r²SCAN run on tetragonal BeCN2 [I-42d, No. 122] finished: static dielectric constant = 6.5
PET-OMat-S (machine-learned potential) run on trigonal FeCu3Si6N6 [P-31m, No. 162] finished: lowest optical phonon at the zone centre (negative if imaginary) = -118.5 cm⁻¹
r²SCAN+rVV10 with HSE06 band edges run on trigonal AgScP2Se6 [P-31c, No. 163], Br incorporated on the Se sublattice, at the allowed chemical potentials that minimize its formation energy finished: formation energy with Fermi level at valence band top (charge +1) = 0.41 eV, formation energy with Fermi level at valence band top (charge 0) = 1.35 eV, formation energy with Fermi level at valence band top (charge -1) = 2.33 eV
HSE06 run on Ni2Ge3O8 [C2/m], (110) surface, ending in O over O and Ni, from the bulk band edges finished: surface ionization energy = 8.26 eV
r²SCAN run on VRh8Ga2 [C2/m] finished: interband ε2 (3 eV) = 19, interband ε2 (5 eV) = 6.0
PET-OMAD-S (machine-learned potential) run on orthorhombic Y2Ir2In [Immm, No. 71], +3% (100) biaxial strain finished: lowest optical phonon at the zone centre (negative if imaginary) = 84.13 cm⁻¹
r²SCAN+rVV10 run on Rb3AcBi2S6 [C2/m] finished: electron mass (at 4° from a) = 0.61 m_e, electron mass (along b) = 0.70 m_e, electron mass (at 4° from the normal to the ab plane) = 4.6 m_e
r²SCAN+U run on VO2 [C2/m], at 300 K finished: lattice thermal conductivity = 20 W/(m K), isotopically pure lattice thermal conductivity = 20 W/(m K), lattice thermal conductivity in 100 nm grains = 13 W/(m K), lattice thermal diffusivity = 7.4 mm²/s, isochoric heat capacity = 2.71 MJ/(m³ K), heat capacity weighted anharmonic linewidth percent of frequency = 1.5 [measured: VO2 (P21/c): thermal conductivity 3.5 W/(m K) (polycrystal, 99% dense, 295 K, laser flash)]
HSE06+D3 run on kesterite-type Cu2ZnSnS4 finished: volume = 19.4 Å³/atom [measured: volume 20.02 Å³/atom (293 K, diffraction)]
r²SCAN run on La5Pd2Bi [I4/mcm] finished: shear modulus = 11.0 GPa, Young's modulus = 30.8 GPa, Poisson ratio = 0.40, density = 7.60 g/cm³, hydrostatic bulk modulus = 50.0 GPa, universal anisotropy index = 0.48
r²SCAN run on orthorhombic Ta2NbC3 (1 0 3) [Immm, No. 71], outermost layer Ta2NbC3, subsurface Ta2NbC3 finished: work function = 3.59 eV
r²SCAN run on SrZn(CN2)2 [Cmcm] finished: nearest neighbours (C–N) = 1.20 Å, nearest neighbours (Zn–N) = 2.01 Å, nearest neighbours (Sr–N) = 2.53 Å